Calculated properties

[r2SCAN meta-GGA] SnIn2 in I4/mmm: mean atomic volume = 27 Å^3/atom
[DFT (PBEsol)] marcasite-type RuAs2 in Pnnm, +2% biaxial strain in the (001) plane: mean atomic volume = 17 Å^3/atom; vs experiment: unstrained RuAs2 (Pnnm): volume = 16.61 Å³/atom (diffraction)
[HSE06, with the vacuum from r2SCAN+rVV10] Si3As2I3 (0001) in P312: surface ionization energy (HSE06) = 5.82 eV, depth of the HSE06 conduction band edge below the vacuum level at the most stable surface = 3.82 eV
[HSE06@PBE] Bi2SeTe2, freestanding sheet, bilayer, 180° twist, Te on top of Te: calculated smallest direct gap = 1.042 eV
[r2SCAN meta-GGA] Fe2CuO4 in Cm: net magnetic moment μ = 0.4 Bohr magnetons per atom; vs experiment: Fe2CuO4 (inverse spinel): saturation moment per atom = 0.186 μB (0 K)
[r2SCAN meta-GGA] Os3Mn3Si2P in P-62m: net magnetic moment μ = 1.4 Bohr magnetons per atom
[r2SCAN with spin-orbit coupling] Bi2HgAu3 in P-6m2: average spin splitting at the Fermi level (r2SCAN) = 101 meV
[DFT (PBE)] delta2-MoN: net magnetic moment μ = 0.0 Bohr magnetons per atom